PET-OMat-S (machine-learned potential) predicts that sinoite (Si2N2O) (-1.5% uniaxial strain along [001]) has a volume per atom of 12 Å3/atom. Experimentally, unstrained Si2N2O (Cmc21) has a volume of 11.76 Å³/atom (diffraction).

r²SCAN+rVV10 predicts that Sc3Tl2InTe6 [C2/m] has a volume per atom of 31 Å3/atom.

SCAN gives tetragonal Ru2SiP [P4/mmm] a volume per atom of 12 Å3/atom.

DFT (r2SCAN) predicts that cubic ScCo4Sn [F-43m] has a volume per atom of 14 Å3/atom.

hybrid DFT (HSE06) gives trigonal TiNbSnC [P-3m1] a volume per atom of 15 Å3/atom.

optB86b-vdW predicts that CuBi2 [P-3m1] (no spin) has a volume per atom of 27 Å3/atom.

PET-OMAD-S (machine-learned potential) predicts that monoclinic HgGa2PbCl4 [C2/m] has a volume per atom of 26 Å3/atom.

DFT (PBEsol) gives orthorhombic GeO2 [Ama2] a volume per atom of 16 Å3/atom. Experimentally, GeO2 (P42/mnm) has a volume of 9.26 Å³/atom (diffraction).

hybrid DFT (HSE06) predicts that trigonal HgBi2 [P-3m1] has a volume per atom of 34 Å3/atom.

vdW-DF3-opt2 predicts that rhombohedral Bi2GeTe4 [R-3m] has a volume per atom of 32 Å3/atom. When it is measured, the volume is 29.61 Å³/atom (diffraction).

DFT (r2SCAN) gives Lu2AlSi2 [Immm] a volume per atom of 19 Å3/atom. Experiment gives it a volume of 19.07 Å³/atom (diffraction).

DFT (PBEsol) gives tetragonal ZnAl2Se4 [I-42m] (-1% biaxial strain in the (110) plane) a volume per atom of 23 Å3/atom. Experimentally, unstrained ZnAl2Se4 (I-4) has a volume of 23.58 Å³/atom (diffraction).

DFT (r2SCAN) predicts that monoclinic Gd3BiO3 [C2/m] has a volume per atom of 20 Å3/atom.

MACE-MPA-0 (machine-learned potential) gives orthorhombic CsAlTe2 [Immm] (at 2 GPa) a volume per atom of 37 Å3/atom.

DFT (r2SCAN) gives orthorhombic TmAlSi [Cmcm] a volume per atom of 19 Å3/atom.

DFT (r2SCAN) predicts that orthorhombic Na2ReH9 [Pnma] has a volume per atom of 9 Å3/atom.

hybrid DFT (HSE06) gives half-Heusler ZrCoAs (-2.4% biaxial strain in the (001) plane) a volume per atom of 15 Å3/atom.

DFT (r2SCAN) gives chalcopyrite MgSiN2 (+1.5% uniaxial strain along [110]) a volume per atom of 11 Å3/atom.

DFT (PBEsol) predicts that monoclinic TaNb5C3 [Cm] has a volume per atom of 14 Å3/atom.

SevenNet-l3i5 (machine-learned potential) gives L12 TiCo3 [Pm-3m] a volume per atom of 12 Å3/atom. Experimentally, it has a volume of 11.80 Å³/atom (diffraction).

DFT (r2SCAN) gives orthorhombic Sc2Mo3Si4 [Pnma] a volume per atom of 16 Å3/atom.

Stillinger-Weber (force field) predicts that hexagonal CdZn2S3 [P6_3mc] has a volume per atom of 21 Å3/atom.

DFT (r2SCAN) gives tetragonal LaIrPN [P4/nmm] a volume per atom of 16 Å3/atom.

DFT (r2SCAN) gives tetragonal TaNb2Si2 [P4/mbm] a volume per atom of 16 Å3/atom.